Calculated properties

Crystal, Symmetry, Case, observed, Theory, Remark, Result
lithium aluminum selenide (LiAlSe₂), Pna2₁, -, -, r²SCAN, -, phonon contribution to the Helmholtz free energy (T = 50 K) 42 meV/atom; phonon contribution to the Helmholtz free energy (T = 100 K) 38 meV/atom; phonon contribution to the Helmholtz free energy (T = 200 K) 22 meV/atom; phonon contribution to the Helmholtz free energy (T = 298 K) -4 meV/atom; phonon contribution to the Helmholtz free energy (T = 600 K) -124 meV/atom; phonon contribution to the Helmholtz free energy (T = 1000 K) -341 meV/atom
RbAg₂VS₄, Ama2, -, -, r2SCAN+rVV10, -, n(S 3p) per atom summed over filled states 4.7; centroid of the occupied S 3p PDOS (E_VBM = 0) -2.92 eV
NbCoNiAl, F-43m, +1% uniaxial strain along [111], -, SevenNet-l3i5 (machine-learned potential), -, lowest zone-center optical phonon frequency (negative if imaginary) 58.66 cm⁻¹
ErAu3Al7, R-3c, -, -, r²SCAN, -, shear modulus μ 69.0 GPa; Young modulus 173 GPa; negative ratio of transverse to axial strain 0.25; density 8.07 g/cm³; B 114 GPa; A^U 0.22
B2 magnesium oxide, -, external pressure of 16 GPa, MgO (Fm-3m) at ambient pressure: volume = 9.34 Å³/atom (diffraction), AFQMC, -, mean atomic volume 8 Å^3/atom
La3PTe2, P-3m1, -, -, r2SCAN+rVV10, -, n(La 5d) per atom summed over filled states 2.1; n(La 4f) per atom summed over filled states 0.2; mean energy of the filled lanthanum 4f states measured from the Fermi level -2.21 eV; n(P 3p) per atom summed over filled states 3.8; mean energy of the filled phosphorus 3p states measured from the Fermi level -2.65 eV; n(Te 5s) per atom summed over filled states 1.6
K2SmTmTe4, P2/m, -, -, r2SCAN+rVV10, -, density of states effective mass for electrons 0.99 m₀; CB effective density of states at 300 K 2.5e+19 per cm³; E_CB2 − E_CB1 0.03 eV; valence-band hole effective mass 0.51 m₀; hole density-of-states effective mass 1.0 m₀; VB effective density of states at 300 K 2.5e+19 per cm³
MgDyAlPb₂, P3m1, -, -, GGA-PBEsol, without LO-TO splitting, highest phonon wavenumber at q = 0 (without LO–TO splitting) 225 cm⁻¹
Cs₁₆IF₁₅, Fm3̄m, -, -, HSE, -, calculated band gap E_g 6.6 eV
EuPb, P4/mmm, -, -, r²SCAN, -, calculated band gap E_g 0.0 eV
titanium nitride (001)–titanium dioxide (101) (rutile type) interface, -, -, -, r2SCAN+rVV10 with HSE06 band edges, -, n-type barrier height 0.282 eV
calcium copper titanate (CaCu₃Ti₄O₁₂), Im3̄, "neutral calcium vacancy, Ca-rich regime", -, r²SCAN, -, formation energy 8.1 eV
MgPt₂Cu, I4/mmm, -, -, r²SCAN, -, worst-axis ρ_0λ 11.1 ×10⁻¹⁶ Ω m²
gallium germanium telluride/gallium(II) sulfide vdW heterojunction, -, -, -, r2SCAN+rVV10, -, E_b 12.3 meV/Å²; interlayer spacing 3.79 angstrom; interface dipole energy 0.00842 eV
alpha-tin monoxide, -, -, formation enthalpy = -280.7 kJ/mol (298 K), r2SCAN+D3, -, heat of formation -1.4 eV/atom
BaCuSi, P4/nmm, "(100) facet, 4.2 Å thick", -, PET-OMAD-S (machine-learned potential), -, surface energy per unit area 0.7 J/m2
Ca₃CuIn₃Si₂, P6̄2m, -, -, r²SCAN, -, V_zz(Ca) -0.93 ×10²¹ V/m²; electric field gradient asymmetry η at the calcium nucleus 0.55; magnitude of the Ca quadrupole coupling constant 0.913 MHz; highest zero-field quadrupole resonance frequency of the Ca nuclei 0.190 MHz; V_zz(Cu) 1.07 ×10²¹ V/m²; electric field gradient asymmetry η at the copper nucleus 0.00
TcIBr₃, Cc, -, -, r2SCAN+rVV10, -, Bader volume averaged over Tc sites 14.4 Å^3; Bader volume averaged over I sites 42.1 Å^3; Bader volume averaged over Br sites 32.7 Å^3
Mg₈PtCu₂, C2/m, -, -, r²SCAN, -, mean atomic volume 18 Å^3/atom
rhenium(101̄0)/dicalcium silicide (001) junction, -, -, -, r2SCAN+rVV10, -, shortest distance across the interface 2.42 angstrom; interface dipole potential 2.06 eV
Rh₂CoAl₃, P4/mmm, "(110) facet, 8.3 Å thick", -, r²SCAN, doubtful, vacuum work function 4.8 eV
Tl₂SrNb₂O₇, C2/m, -, -, r2SCAN+rVV10 shifted to the HSE06 gap, -, principal refractive index at 589 nm (37° from a) 2.32; RI at 589 nm (along b) 2.38; refractive index at 26° from [001] at a wavelength of 589 nm 2.49
TcP3, Pnma, -, -, LDA, -, calculated lowest direct bandgap 0.442 eV
Mg2RhAu, Fm-3m, -, -, r²SCAN, -, "L* 76; redness (a*) 11; CIELAB b* (+ yellow, − blue) -1; chroma C* 11"
Sr₃Po₂Se, P3̄m1, -, -, r2SCAN+rVV10, -, density of states effective mass for electrons 0.94 m₀; CB effective density of states at 300 K 2.3e+19 per cm³; E_CB2 − E_CB1 1.31 eV; valence-band hole effective mass 0.60 m₀; hole density-of-states effective mass 0.97 m₀; VB effective density of states at 300 K 2.4e+19 per cm³
ZnGeIn2O5, P3m1, -, -, rev-vdW-DF2, -, lowest zone-center optical phonon frequency (negative if imaginary) -143.6 cm⁻¹
In5P4Sb, I-4m2, +1.5% uniaxial strain along [001], -, GGA-PBEsol, -, strain energy E_s 0.963 meV/atom; axial stress under uniaxial loading (tensile positive) 0.776 GPa
K₂PdAs₂, Cmcm, -, -, r2SCAN+rVV10, -, u_rms(K) along a at 298 K 0.158 angstrom; root-mean-square displacement of potassium atoms along b at 298 K 0.170 angstrom; rms displacement of K along c at 298 K 0.154 angstrom; u_rms(Pd) along a at 298 K 0.156 angstrom; root-mean-square displacement of palladium atoms along b at 298 K 0.119 angstrom; rms displacement of Pd along c at 298 K 0.104 angstrom
"Imma BaAg2(112) on Pm-3m Sr3BiN(110), fit 2", -, -, -, r2SCAN+rVV10, -, shortest distance across the interface 2.59 angstrom; interface dipole potential 1.12 eV
SrGaAlTe4, P4/nbm, electrons, -, r2SCAN with spin–orbit coupling, -, maximum PF/τ at 300 K 2.8 ×10¹⁰ W/(m K² s); maximum PF/τ at 600 K 11 ×10¹⁰ W/(m K² s); maximum PF/τ at 900 K 21 ×10¹⁰ W/(m K² s)
SrDy₂O₄, Pnma, -, -, r²SCAN, -, density 7.75 g/cm³; formation energy with respect to competing phases -10 meV/atom
YIrSi₂, Cmcm, -, -, r²SCAN, -, n(Y 4d) per atom summed over filled states 2.1; mean energy of the filled yttrium 4d states measured from the Fermi level -2.72 eV; n(Ir 5d) per atom summed over filled states 8.2; mean energy of the filled iridium 5d states measured from the Fermi level -3.50 eV; n(Si 3p) per atom summed over filled states 2.8; mean energy of the filled silicon 3p states measured from the Fermi level -3.87 eV